{"compound": "Ra2ZnF6", "space_group": "P-3m1, trigonal", "method": "HSE06", "calculated band gap [eV]": 7.63}
{"compound": "ordered Ge0.5Si0.5P", "space_group": "R3m, rhombohedral", "method": "r2SCAN", "net moment [μB/atom]": 0.00}
{"compound": "(1 1 3) Ti13S24 surface", "space_group": "P-1, triclinic", "system": "terminated by TiS3 (out of Ti6S12) over Ti6S10 (out of Ti7S12) and Ti6S12", "method": "r2SCAN", "work function [eV]": 5.36}
{"compound": "RbKFeCl4", "space_group": "P2_1, monoclinic", "method": "r²SCAN+U+rVV10", "hole mass (along b) [m_e]": 12, "hole mass (along a) [m_e]": 18}
{"compound": "NdIr5", "space_group": "P6/mmm, hexagonal", "method": "r2SCAN", "remark": "metallic, and in good metals electrons carry most of the heat", "bulk over shear modulus": 2.52, "longitudinal sound speed [km/s]": 4.66, "transverse sound speed [km/s]": 2.37, "mean sound speed [km/s]": 2.66, "Debye temperature [K]": 305, "minimum lattice thermal conductivity [W/(m K)]": 0.78}
{"compound": "AuS", "space_group": "C2/m", "system": "electrons", "method": "HSE06 + spin-orbit coupling", "Seebeck coefficient at 900 K (doping 1e+18 per cm³) [μV/K]": -575, "Seebeck coefficient at 900 K (doping 1e+19 per cm³) [μV/K]": -425, "Seebeck coefficient at 900 K (doping 1e+20 per cm³) [μV/K]": -232, "Seebeck coefficient at 900 K (doping 1e+21 per cm³) [μV/K]": -79}
{"compound": "SiOS", "space_group": "C2, monoclinic", "method": "HSE06", "calculated band gap [eV]": 5.14}
{"compound": "Y2FeIn", "space_group": "P4/mmm, tetragonal", "method": "r²SCAN + spin-orbit coupling", "orbital moments (spins along c, Fe) [μB]": 0.039, "orbital moments (spins along c, In) [μB]": -0.001, "orbital moments (spins along a, Fe) [μB]": 0.063, "orbital moments (spins along a, In) [μB]": -0.002}
{"compound": "CuS3O9", "space_group": "Cc, monoclinic", "method": "r2SCAN", "elastic constant (C11) [GPa]": 45.1, "elastic constant (C12) [GPa]": 32.8, "elastic constant (C13) [GPa]": 31.5, "elastic constant (C22) [GPa]": 56.6, "elastic constant (C23) [GPa]": 30.5, "elastic constant (C33) [GPa]": 41.3}
{"compound": "LuN2", "space_group": "Fm-3m", "method": "PBEsol", "density [g/cm³]": 9.111, "mean distance to the nearest neighbour [Å]": 2.290, "lattice constant a [Å]": 5.289, "mean distance from the Lu site to its 8 nearest neighbours [Å]": 2.290}
{"compound": "SrIrRhS6", "space_group": "P312, trigonal", "method": "MACE-MPA-0 (machine-learned potential)", "lowest optical phonon at the zone centre (negative if imaginary) [cm⁻¹]": -42.56}
{"compound": "Ag2ThI8", "space_group": "C2/m, monoclinic", "method": "r²SCAN+rVV10", "energy above hull [meV/atom]": 45, "cohesive energy [eV/atom]": 2.90, "density [g/cm³]": 5.18, "formation energy with spin-orbit coupling [eV/atom]": -0.679}
{"compound": "La2GaAlO6", "space_group": "R-3", "method": "r2SCAN", "volume [Å³/atom]": 11.3}
{"compound": "CsSrInI6", "space_group": "P312, trigonal", "method": "PBEsol", "remark": "without LO-TO splitting", "top optical phonon [cm-1]": 147}
{"compound": "La2RhGa3", "space_group": "Cm, monoclinic", "method": "r2SCAN", "states at the Fermi level per eV per atom of its element (La 5d)": 0.79, "states at the Fermi level per eV per atom of its element (La 4f)": 0.098, "states at the Fermi level per eV per atom of its element (Rh 4d)": 0.41, "states at the Fermi level per eV per atom of its element (Ga 4s)": 0.057, "states at the Fermi level per eV per atom of its element (Ga 4p)": 0.38}
{"compound": "Cs4Ni3F10", "space_group": "Cmce, orthorhombic", "method": "r²SCAN+U", "volume [Å³/atom]": 17.9, "experimental value": "volume 18.05 Å³/atom (293 K, diffraction)"}